Calculations on Nb₆MoRu [Fmmm] with r²SCAN yield a volume per atom of 17.0 Å3/atom. With r²SCAN, we obtain for Sc₆Pd₇Al₁₇ [Fm3̄m] a volume per atom of 16.2 Å3/atom. With r2SCAN+D3(BJ)-ATM, we obtain for NbZr₂ [P6/mmm] a volume per atom of 20.8 Å3/atom. Calculations on Zr₂CuIn [P4/mmm] with r²SCAN yield a volume per atom of 19.5 Å3/atom. Calculations on ScCuAl₄Ge₂ [R3̄m] with PET-MAD-S 1.6 (machine-learned potential) yield a volume per atom of 17.9 Å3/atom. Calculations on Sr3Sn4 [Immm] with r²SCAN yield a volume per atom of 34.4 Å3/atom. Calculations on SrMgAu₂Sn [I4̄m2] with r²SCAN yield a volume per atom of 24.1 Å3/atom. With LDA, we obtain for MgCdSe₂ [P4̄m2] ((001) plane strained biaxially by -2.4%) a volume per atom of 26.5 Å3/atom. Calculations on Sc₂RuIr [Fm3̄m] with LDA yield a volume per atom of 15.5 Å3/atom. Calculations on Y₄Rh₂In₅ [P2/m] with r²SCAN yield a volume per atom of 24.1 Å3/atom. Calculations on Mg₄WRh₅ [P4/mmm] with r²SCAN yield a volume per atom of 14.7 Å3/atom. Calculations on NiAgZn₅ [P4/mmm] with MACE-MPA-0 (machine-learned potential) yield a volume per atom of 15.4 Å3/atom. Calculations on MgHfSiO₅ [Cc] with r2SCAN+D3(BJ) yield a volume per atom of 12.1 Å3/atom. Calculations on AgSn₂Sb [P2/m] (P2/m site ordering, fraction of unlike pairs = 67%) with PET-MAD-S 1.6 (machine-learned potential) yield a volume per atom of 26.5 Å3/atom. Calculations on LaCoRhP2 [I-4m2] with r²SCAN yield a volume per atom of 17.1 Å3/atom. Calculations on Rb₂NaNbO₄ [I4̄2m] with r²SCAN yield a volume per atom of 20.9 Å3/atom. With r²SCAN, we obtain for FrBH₄ [F4̄3m] a volume per atom of 17.6 Å3/atom. With GFN1-xTB (tight binding), we obtain for In₅As₄Sb [I4̄m2] a volume per atom of 29.4 Å3/atom. With r²SCAN, we obtain for Lu2Zr2O7 [C2/m] a volume per atom of 15.8 Å3/atom. With r2SCAN+rVV10, we obtain for a configurationally random alloy of ZnSn(Sb₀.₇₅P₀.₂₅)₂ [I4̄2d] a volume per atom of 28.6 Å3/atom. Calculations on In5AlP4Sb2 [Pmm2] with r²SCAN yield a volume per atom of 27.6 Å3/atom. With PBEsol, we obtain for InYS₂ [Cmme] a volume per atom of 21.5 Å3/atom. With r²SCAN, we obtain for Pt₂Cu₃Ga₈ [Cmmm] a volume per atom of 15.9 Å3/atom. With HSE06+D3, we obtain for Ge₂Sb₂Te₂S₃ [P3̄m1] a volume per atom of 23.6 Å3/atom. With HISS, we obtain for In₂Ga₃P₃Te₃ [Pmm2] a volume per atom of 26.4 Å3/atom. With r²SCAN, we obtain for CuAuSe₃S [P2₁/m] a volume per atom of 21.7 Å3/atom. With r²SCAN, we obtain for SrZr₂NbN₅ [C2/m] a volume per atom of 13.4 Å3/atom. Calculations on geikielite (MgTiO₃) with HSEsol yield a volume per atom of 10.0 Å3/atom. Measurements on MgTiO3 (R-3) find a volume of 10.26 Å³/atom (diffraction). With PBEsol, we obtain for TiNiPb [Cmcm] a volume per atom of 16.2 Å3/atom. Calculations on ScTaO₄ [Cmmm] (uniaxially strained by -2% along [010]) with PBEsol yield a volume per atom of 11.7 Å3/atom. Calculations on PbMnH₂Cl₈ [C2/m] with r2SCAN+U+rVV10 yield a volume per atom of 23.0 Å3/atom. Calculations on Mg2Mn3O8 [C2/m] with r2SCAN+U yield a volume per atom of 10.1 Å3/atom.